Computed values

r²SCAN run on SrGd2O4 [Fd-3m, cubic] finished: field gradient's asymmetry (O) = 0.01, quadrupole coupling size (O) = 0.686 MHz, highest NQR line (O) = 0.206 MHz
r²SCAN run on HfNiRh2 [P4/mmm, tetragonal] finished: formation energy = -0.69 eV per atom
r²SCAN run on NaAg3S2 [Fd-3m, cubic] (remark: without LO-TO splitting) finished: highest zone-center phonon = 292 cm⁻¹
G0W0 from r²SCAN (with r²SCAN's spin-orbit coupling added) run on Mg2SnSiP4 [I-4, tetragonal] finished: calculated least direct gap by G0W0 with spin-orbit coupling = 2.54 eV, calculated excess of the least direct gap over the band gap by G0W0 with spin-orbit coupling = 0.00 eV
r²SCAN+rVV10 run on Ba8Bi5F [I-4, tetragonal] finished: field gradient Vzz (F) = -0.93 ×10²¹ V/m², field gradient's asymmetry (F) = 0.00
r²SCAN with HSE06 band edges run on PbTiO3 (lead titanate) [C2/c, monoclinic], N_O, at (0.1, 0.44, 0.92), Wyckoff 8f, defect E_form minimized over allowed chemical potentials finished: formation energy with Fermi level in mid gap = 2.65 eV
r²SCAN+rVV10 run on Rb2NpBr2Cl4 [I4/mmm, tetragonal] finished: electron mass (in the ab plane) = 15 m_e
PBEsol with spin–orbit coupling run on Ta3C2 [R-3m, rhombohedral] finished: phonon-limited resistivity at 300 K = 14.0 μΩ cm
r²SCAN+U run on FeNbF6 [P-1, triclinic] finished: electrons per atom (filled shells, Fe 3d) = 6.1, band centre from the valence band top (filled shells, Fe 3d) = -4.61 eV, electrons per atom (filled shells, Nb 4d) = 2.5, band centre from the valence band top (filled shells, Nb 4d) = -5.66 eV, electrons per atom (filled shells, F 2p) = 5.6, band centre from the valence band top (filled shells, F 2p) = -6.82 eV
r²SCAN+U run on SrMg14CoO16 [Pmmm, orthorhombic] finished: formation energy = -2.84 eV per atom
r²SCAN run on BaSrNiSbO6 [F-43m, cubic], -1% isotropic strain within the (001) plane finished: volume = 12.3 Å³ per atom
r²SCAN with spin–orbit coupling run on In2ZrCl5F [I4mm] finished: valence spin splitting = 0.00 meV, conduction spin splitting = 0.00 meV
r²SCAN+U run on MnP4O12 [P2_1, monoclinic] finished: Curie temperature = 3.9 K, mean field temperature = 6.1 K, Curie Weiss temperature = 6.1 K, magnon bandwidth = 2.2 meV, spin wave stiffness = 5.4 meV Å², exchange stiffness = 0.03 pJ/m
mTASK run on vacancy-ordered layered perovskite cesium bismuth bromide, (0001)-plane biaxial strain: +3%, cell clamped out of plane finished: calculated band gap = 3.93 eV; vs experiment: unstrained Cs3Bi2Br9 (layered vacancy-ordered perovskite, P-3m1): optical gap = 2.46 eV (powder, UV-vis reflectance)
r²SCAN+rVV10 run on KNa2In3Cl6 [C2/m] finished: electron density of states mass = 1.9 m_e, effective density of conduction states at 300 K = 6.6e+19 per cm³, distance to the next conduction band = 0.30 eV, hole mass = 6.7 m_e, hole density of states mass = 9.0 m_e, effective density of valence states at 300 K = 6.8e+20 per cm³
r²SCAN run on (2 0 1)-oriented LaIrSb3 surface [Pbcm, orthorhombic] finished: work function = 4.09 eV